Computed values

Pnma CaSnO3(100) on Fd-3m La2Zr2O7(110) by r2SCAN+rVV10 with HSE06 band edges → valence offset (film less substrate) -0.70 eV, conduction offset (film less substrate) -2.04 eV
post-aragonite CO3Sr by DFT-r2SCAN → electronic permittivity 2.94, ionic permittivity 17.1, refractive index 1.72, birefringence 0.178, reflectance below the gap 0.069, electronic polarisability 5.46 Å³ per formula unit [lab value: CO3Sr (Pnma): refractive index = 1.61 (at 589 nm); CO3Sr (strontianite, Pnma): size of the birefringence = 0.148 (at 589 nm, gamma minus alpha)]
Br2Sn [P6_3/m] by r2SCAN+rVV10 → bulk modulus 16 GPa
BCo2 [I4/mcm], +1.6% (001) biaxial strain, out-of-plane dimension fixed by DFT (LDA) → density of states within about 0.2 eV of the Fermi level 1.149 states/eV per atom, spin polarisation near the Fermi level -51.06 %, largest spin moment on one atom 0.925 μB [lab value: unstrained BCo2 (I4/mcm): ordered moment = 0.764 μB (for Co, saturation magnetization)]
MnFeB [C2/m], (1-11) surface by DFT-r2SCAN → surface energy 2.72 J/m²
Bi2Eu3Na3Sb [P-62m] by r2SCAN+rVV10 → field gradient Vzz (Sb) -7.28 ×10²¹ V/m², field gradient's asymmetry (Sb) 0.00, quadrupole coupling size (Sb) 95.6 MHz, highest NQR line (Sb) 28.7 MHz
BiK3Np2Se6 [C2/m] by r2SCAN+rVV10 → volume 30.3 Å³ per atom
FIO2 [Cc], +3% isotropic strain within the (010) plane by PET-OMat-S+D3(BJ) (machine-learned potential) → lowest optical phonon at the zone centre (negative if imaginary) 80.85 cm⁻¹
willemite (O4SiZn2) by DFT-HSE06 → electronic permittivity 2.82, refractive index 1.68, birefringence 0.029, reflectance below the gap 0.064, electronic polarisability 7.84 Å³ per formula unit [lab value: refractive index = 1.691 (willemite, at 589 nm), size of the birefringence = 0.03 (willemite, at 589 nm)]
AgCu6Zn12 [R-3] by DFT-r2SCAN → mean Bader basin volume (Cu) 13.0 Å³, mean Bader basin volume (Ag) 17.1 Å³, mean Bader basin volume (Zn) 12.9 Å³
HPt3Sc [Pm-3m] by DFT-r2SCAN → volume 13.2 Å³ per atom
As11K3 [Pbcn] by r2SCAN+rVV10 → formation energy -0.33 eV per atom
BaInRuZn2 [P4/mmm] by DFT-r2SCAN → absorption of a small sphere in water (400 to 700 nm) 15 μm²/μm³, absorption of a small sphere in water (700 to 1350 nm) 10 μm²/μm³
Ca3GeO [Pnma] by DFT-r2SCAN → rms displacement along one axis at 298 K (Ca) 0.108 Å, rms displacement along one axis at 298 K (Ge) 0.095 Å, rms displacement along one axis at 298 K (O) 0.081 Å
MgNi3B2 [P6222] by phonons alone in r2SCAN, at 300 K → mean free path of electrons at 300 K in r2SCAN 15.4 nm
Cu2La3Si4 [C2/m] by DFT-r2SCAN → reflectance (450 nm) 42 %, reflectance (550 nm) 44 %, reflectance (633 nm) 47 %, reflectance (650 nm) 48 %
Hf2Se3 [C2/m] by DFT-r2SCAN → formation energy -1.43 eV per atom
Ge2Sb2TaZr [P4mm] by DFT-r2SCAN → plasma frequency 3.18 eV, rms Fermi velocity 5.25 ×10⁵ m/s, resistivity times mean free path 28.6 ×10⁻¹⁶ Ω m², lowest plasma frequency 1.62 eV, highest plasma frequency 3.72 eV, resistivity times mean free path along best axis 21.6 ×10⁻¹⁶ Ω m²
Ga2In [I4/mmm], keeping the InSn2 lattice by DFT-HSE06 (remark: doubtful: it relaxed to a cell whose proportions differ from the given one's by over 8%) → elastic constant C44 -1.63 GPa
Cs2MoO2S2 [P21/c] by r2SCAN+rVV10 → electrons per atom (filled shells, Cs 5p) 6.0, band centre from the valence band top (filled shells, Cs 5p) -6.88 eV, electrons per atom (filled shells, Mo 4d) 4.1, band centre from the valence band top (filled shells, Mo 4d) -3.58 eV, electrons per atom (filled shells, O 2p) 4.7, band centre from the valence band top (filled shells, O 2p) -2.82 eV
Pt2S6Sn [C2/m], Pt vacancy defect (Vac_Pt) by r2SCAN+rVV10 with HSE06 band edges → transition level above valence band (-1/-2) 1.42 eV, transition level below conduction band (-1/-2) 0.51 eV
Cl6Pb2Pd [P2_1/c] by r2SCAN+rVV10 → hole mass (at 3° from the normal to the ab plane) 2.3 m_e, hole mass (along b) 5.8 m_e, hole mass (at 3° from a) 44 m_e
CdNaO4P [I-4], +3% isotropic strain within the (100) plane by HSE06+BSE → binding energy of the lowest direct exciton 1.209 eV, energy of the lowest bright exciton 4.356 eV, refractive index at 589 nm with excitons 1.671
BaNb2O6 [Pbam], p-type conduction by r2SCAN+SOC → highest power factor over relaxation time (300 K) 15 ×10¹⁰ W/(m K² s), highest power factor over relaxation time (600 K) 31 ×10¹⁰ W/(m K² s), highest power factor over relaxation time (900 K) 43 ×10¹⁰ W/(m K² s)
Hf in place of Ni at the interface of NiSi(101) on Si(111), 1.95×10¹⁴ per cm² by DFT-HSE06 (remark: another sort of site lies lower; a lone dopant may differ; an idealized interface; the same calculation in r2SCAN failed its lab check) → electron barrier 0.63 eV, hole barrier 0.53 eV
Cd2MgY2Zn2 [P-1], ordered P-1 structure with 43% unlike-atom pairs by WC → density of states within about 0.4 eV of the Fermi level 0.624 states/eV per atom
C2221 Y3TaO7(010) on I-4 Cu2ZnSnS4(001) by r2SCAN+rVV10 → work of separation 1.15 J/m², shortest distance across 2.08 Å, interface dipole -1.12 eV
Fe13Sn5Th4 [P4/mbm] by DFT-r2SCAN → net magnetic moment 1.52 μB per atom
Cd3ZnTe4 [P-43m], V on Zn's site by DFT-HSE06 → emission width at 300 K (electron capture at charge +1) 0.30 eV
ScSn [I4_1/amd] by DFT-r2SCAN → formation energy -0.69 eV per atom
Ti3O3N2 [Cmcm], (010) surface, ending in 2 O over 2 Ti by DFT-r2SCAN → outer atoms move out from slab middle (O) -0.01 Å
Br8Ge2KY [P-1] by r2SCAN+rVV10 → volume 33.5 Å³ per atom